Laboratory data

Q: What NMR chemical shift has been measured for SrTiO3 (Pm-3m, relative to aqueous SrCl₂, by strontium-87 NMR, for Sr)?
A: 63.4 ppm.

Task: give the experimental result for BPO4 (I-4, relative to 85% H₃PO₄, for P).
Answer: NMR chemical shift -29.6 ppm

Task: give the experimental result for Li2CO3 (C2/c, relative to tetramethylsilane, by magic-angle-spinning NMR, on a commercial reagent, for C).
Answer: NMR chemical shift 168.4 ppm

Q: What NMR chemical shift has been measured for V2O5 (Pmmn, relative to liquid VOCl₃, at room temperature, by magic-angle-spinning NMR, on a powder, for V)?
A: -615 ppm.

Q: What NMR chemical shift has been measured for HgF2 (Fm-3m, relative to CFCl₃, by magic-angle-spinning NMR, for F)?
A: -197.6 ppm.

Q: What NMR chemical shift has been measured for ZnO (P63mc, relative to liquid water, for O)?
A: -18 ppm.

Task: give the experimental result for CaCrO4 (I41/amd, relative to aqueous CaCl₂, by solid-state NMR, on a powder, for Ca).
Answer: NMR chemical shift -65.4 ppm